DFT results

HSE06 + spin-orbit coupling gives a GaSb/AlSb heterostructure on AlSb(001) a conduction band offset of AlSb with respect to GaSb of 0.564 eV, a valence band offset of GaSb with respect to AlSb of 0.513 eV, a calculated band gap of GaSb of 0.466 eV and a calculated band gap of AlSb of 1.54 eV. When the interface of GaSb with AlSb is measured, the conduction band offset is 0.5 eV (in size, superlattice, photoemission) and the valence band offset is 0.39 eV (in size, (100) face, AlSb on GaSb(100), photoemission). r²SCAN+U predicts that Sr2YCu2NiO7 (Ima2, no. 46) has a minimum Ni–O interatomic distance of 1.84 Å, a minimum Cu–O interatomic distance of 1.93 Å, a minimum Y–O interatomic distance of 2.36 Å and a minimum Sr–O interatomic distance of 2.43 Å. PBEsol predicts that In4SnS3 (I4/mmm, no. 139) (fixed In4GeS3 cell) has a lowest optical-branch frequency at the BZ center (negative for an imaginary mode) of 34.16 cm⁻¹. a dielectric-dependent hybrid + spin-orbit coupling predicts that a Ba0.5Ca0.5Zr0.75Hf0.25O3/KNbO3 heterostructure on KTaO3(001) has a valence band offset of Ba0.5Ca0.5Zr0.75Hf0.25O3 with respect to KNbO3 of -0.349 eV, a calculated band gap of Ba0.5Ca0.5Zr0.75Hf0.25O3 of 5.561 eV and a calculated band gap of KNbO3 of 2.902 eV. r²SCAN with HSE06 band edges predicts that Si(111) contacted by InBi (remark: this method failed its lab check) has a φ_Bn of 0.81 eV and a φ_Bp of 0.31 eV. r²SCAN shifted to the HSE06 gap predicts that MgPaUO6 (P-31c) has a photon energy at which the direct absorption coefficient reaches 1 μm⁻¹ of 3.79 eV, a calculated blueshift of the absorption onset from the bandgap of 0.06 eV, a photon energy at which the direct absorption coefficient reaches 10 μm⁻¹ of 5.91 eV, an absorption coefficient at 589 nm from direct transitions of 0.00 per μm and an ideal solar conversion efficiency of a 0.5 micron thick PV cell without phonon-assisted absorption of 0.3 %. r²SCAN with HSE06 band edges predicts that the V_Sc defect in zircon-type ScAsO4 (remark: further charges may be stable) has a 0–0 transition energy for electron capture starting from charge state -2 of 3.99 eV, a lattice reorganization energy λ (e⁻ capture, initial q = -2) of 1.17 eV, an average phonon energy ⟨ħω⟩ for electron trapping at a defect of charge -2 of 64 meV, a HR factor S, lower limit (e⁻ capture, charge state -2) of 18.5, a configuration-coordinate crossing-point barrier for electron capture by the -2 charge state of 1.69 eV and an E_em (radiative e⁻ capture, initial charge -2) of 2.82 eV. r²SCAN with HSE06 band edges predicts that the Tb_Hg defect in ordered Mg0.5Hg0.5SiP2 (I-4, no. 82) (remark: 4f levels left out) has a (+/0) level relative to the valence band maximum of 1.95 eV and a (+/0) level's depth below the conduction band minimum of 0.25 eV. r2SCAN predicts that MgHf2In3 (Cmmm) has a distance between nearest indium atoms of 3.03 Å, a minimum Hf–In interatomic distance of 3.06 Å and a minimum Mg–In interatomic distance of 3.06 Å. PBEsol gives Pd3CuIn2 (P4/mmm) a lowest optical-branch frequency at the BZ center (negative for an imaginary mode) of 77.78 cm⁻¹. r2SCAN gives Bi6TeO12 (R-3, no. 148) a static ε_r of 25.9. r2SCAN gives RbCaFe4As4 (P4/mmm, no. 123) a mean Rb Bader volume of 26.6 Å3, a mean Ca Bader volume of 14.4 Å3, a mean Fe Bader volume of 13.1 Å3 and a mean As Bader volume of 28.1 Å3. r2SCAN gives ZrVZn (P4mm, no. 99) an E_f of -0.18 eV/atom. r2SCAN predicts that Sr6Au5Sb (Immm) has a Fermi-level DOS projected onto Sr 4d orbitals (per eV per Sr atom) of 0.57, a Fermi-level DOS projected onto Au 5d orbitals (per eV per Au atom) of 0.034, a Fermi-level DOS projected onto Sb 5s orbitals (per eV per Sb atom) of 0.018 and a Fermi-level DOS projected onto Sb 5p orbitals (per eV per Sb atom) of 0.20. r²SCAN+U gives RbTl2UBr6 (R3, no. 146) an electron eff. mass (ab plane) of 3.4 m_e and a c-axis electron effective mass of 2.2 m_e. r²SCAN+rVV10 predicts that C10H14 (P21/c, no. 14) has a conduction-band effective mass of 2.00 m_e. r²SCAN + spin-orbit coupling predicts that electrons in the conduction band of La2N2S (C2/c, no. 15) (remark: The undoped crystal's own electrons and holes change the coefficient by 10 μV/K or more up to 10¹⁹ per cm³ at 900 K, and the second set's often at heavier doping and lower temperature too. Those values hang on the gap, and on giving electrons and holes the same relaxation time. r2SCAN usually makes a gap too narrow. HSE06 gives these bands a gap of 1.26 eV) has a Seebeck coefficient at 600 K and a carrier concentration of 1e+18 cm⁻³ of -677 μV/K, a Seebeck coefficient at 600 K and a carrier concentration of 1e+19 cm⁻³ of -488 μV/K, a Seebeck coefficient at 600 K and a carrier concentration of 1e+20 cm⁻³ of -302 μV/K and a Seebeck coefficient at 600 K and a carrier concentration of 1e+21 cm⁻³ of -139 μV/K. r²SCAN+rVV10 gives Ba3YScS6 (R-3c, no. 167) (600 K) a frequency at 50% cumulative lattice thermal conductivity for 100 nm grains of 50 cm⁻¹ and a frequency at 90% cumulative lattice thermal conductivity for 100 nm grains of 199 cm⁻¹. PBEsol predicts that WZnSi2 (I-4m2) has a calculated energy band gap of 0.00 eV. r2SCAN predicts that InS (R-3m, no. 166) has a cell volume per atom of 23.8 Å³/atom. In the lab, InS (Pnnm) shows a volume of 23.29 Å³/atom (diffraction). r2SCAN predicts that Rh4BiSb12 (Im-3, no. 204) has a plasma frequency ω_p of 3.14 eV, an rms electron group velocity at E_F of 5.70 ×10⁵ m/s and a product of resistivity and mean free path of 29.9 ×10⁻¹⁶ Ω m². PET-OMAD-S (machine-learned potential) gives Sc3Sb2Se (Immm) a G_Hill of 41.93 GPa, a Hill-averaged Young's modulus of 106.7 GPa, a Poisson's ratio from the Hill-averaged bulk and shear moduli of 0.272, a longitudinal sound velocity v_l (polycrystalline) of 4.915 km s⁻¹, a v_t (polycrystal) of 2.750 km s⁻¹ and a Debye temperature from elastic wave velocities of 321.3 K. r2SCAN gives NiAgSn6 (P-3, no. 147) an electronic density of states near the Fermi level (within about 0.4 eV) of 0.420 states/eV per atom and an energy per atom referenced to the R-3 atomic arrangement of 29.71 meV/atom. MS1 predicts that a (100)-cut slab of Y5P4S (roughly 9 Å in thickness, a {310} face of the cubic parent, outermost yttrium substituted with lanthanum) has an electronic density of states near the Fermi level (within about 0.2 eV) of 0.214 states/eV per atom.